First-principles data

formula	symmetry	measured	functional	computed energy band gap [eV]
antimony trifluoride	Imm2	SbF3 (Ama2): optical gap = 4.3 eV (UV-vis-NIR absorption edge)	HSE06	6.63